Computed values

| Formula | Symmetry | Case | Theory | Remark | Result | experiment |
|---|---|---|---|---|---|---|
| PtNi3Cu2Al4 (11-20) surface | P3m1, No. 156 | film thickness 6.0 Å | PBEsol | - | surface energy per unit area 1.70 J/m^2 | - |
| BiSb3Te6 | Cm | interstitial H, in the growth that favours it most | r2SCAN+rVV10 with HSE06 band edges | - | E_form (EF at midgap) 1.73 eV | - |
| MnNiAs | Pnma, No. 62 | - | r²SCAN | - | worst-axis resistivity scaling figure of merit ρ0 × λ 48.6 ×10⁻¹⁶ Ω m²; current spin polarization 94 % | - |
| CaGa2Se4 | Fddd | Ga on Se's site, site 32h at 0.0 0.09 0.25 | r2SCAN with HSE06 band edges | further charges may be stable | free-to-bound emission linewidth at 300 K (hole capture in charge state -1) 0.36 eV | - |
| VMoNi8 | Pmmm, No. 47 | - | SevenNet-l3i5 (machine-learned potential) | - | G_VRH 64.89 GPa; isotropic Young's modulus in the Voigt–Reuss–Hill (VRH) scheme 177.2 GPa; Hill-averaged Poisson ratio 0.366; polycrystalline longitudinal elastic wave velocity vl 5.832 km s⁻¹; transverse elastic wave velocity in the polycrystal 2.683 km s⁻¹; Debye temperature (elastic) 400.4 K | - |
| Rh2PtIn | I-4m2, No. 119 | - | r2SCAN with spin–orbit coupling | - | anisotropy constant K -6.32 MJ/m³; magnetocrystalline anisotropy energy -1.2 meV per magnetic atom; total spin magnetisation (μ₀M_spin) 0.23 T | - |
| Rb4CuAgP2 | C2/m | 1 + 1 superlattice | PBEsol | - | volume 29.1 Å^3/atom | - |
| calcium hexafluorotitanate | Fm-3m, No. 225 | +1% [110] uniaxial strain | SevenNet-l3i5 (machine-learned potential) | - | E_strained − E_unstrained 0.199 meV per atom; applied uniaxial stress (σ > 0 for tension) 0.355 GPa | - |
| RbTl2ReF8 | P2/m | - | r²SCAN | - | formation energy per atom -2.33 eV/atom | - |
| ordered YAs0.25P0.5Sb0.25 | Cmmm, No. 65 | - | HSE06 | doubtful: it includes the strain energy of another functional's geometry | formation energy per atom -1.67 eV/atom | - |
| TbS2 | P21/c | - | r²SCAN | without LO-TO splitting | maximum zone-center phonon frequency (no LO-TO splitting) 398 cm-1 | - |
| La4AgGeN | Cmcm, No. 63 | - | r²SCAN | - | interband contribution to ε2 at 3 eV 10; interband contribution to ε2 at 5 eV 6.1 | - |
| ordered Sr1.5Ca0.5Sb | Immm, No. 71 | - | r2SCAN+rVV10 | - | L* 62; a* value 0.00; CIELAB yellow-blue coordinate b* -13; chroma C* 13 | - |
| AgCuGa2Se4 | I-4 | Cu on Ga's site, site 2d at 0 0.5 0.75, in the growth that favours it most | r2SCAN with HSE06 band edges | further charges may be stable | E_form (EF at midgap) 0.38 eV | - |
| Ti5Mn7 | P-3m1, No. 164 | - | r²SCAN | - | K0 63 GPa | - |
| chalcopyrite-type zinc tin antimonide | - | - | r2SCAN+rVV10 | - | K0 50 GPa | bulk modulus = 52.6 GPa (polycrystal, from pulse-echo speeds of sound extrapolated to zero porosity) |
| Ir2PdZn8 | Cmmm, No. 65 | - | r²SCAN | - | interband contribution to ε2 at 0.5 eV 76; interband contribution to ε2 at 0.75 eV 60; interband contribution to ε2 at 1 eV 42; interband contribution to ε2 at 1.25 eV 28; interband contribution to ε2 at 1.5 eV 24; interband contribution to ε2 at 2 eV 16 | - |
| CoRh6Pt5 | Immm, No. 71 | - | r²SCAN | - | net magnetic moment μ 0.51 μB per atom | - |
| Tl3SrZn2F9 | P-3m1 | - | r²SCAN | - | fluorine 2p occupation number per atom 5.7; mean energy of the filled fluorine 2p states measured from the valence band edge -2.57 eV | - |
| ScAuP2 | P4/nmm | - | r²SCAN | - | calculated band gap including spin-orbit coupling 0.00 eV | - |
| AgGaSiO5 | Pc, No. 7 | - | r²SCAN | - | density 4.02 g/cm3; E_compound − E_competing phases 85 meV per atom; cohesion energy 4.84 eV/atom | - |
| C13H15CuN3O5 | Pc | - | r2SCAN+rVV10 shifted to the HSE06 gap | - | index of refraction along b at a wavelength of 589 nm 1.58; n(589 nm) at 16° from the a axis 1.70; n at 589 nm along the indicatrix axis 30° from the crystallographic c axis 1.79 | - |
| ordered Sc0.5In0.5N | P4/nmm, No. 129 | +0.75% (001) biaxial strain | SevenNet-0 (machine-learned potential) | - | E_strained − E_unstrained 1.193 meV per atom; average in-plane stress (tensile positive) 2.056 GPa | - |
| Rh2PdSi3 | P21/c | - | r²SCAN | - | formation energy per atom -0.76 eV/atom | - |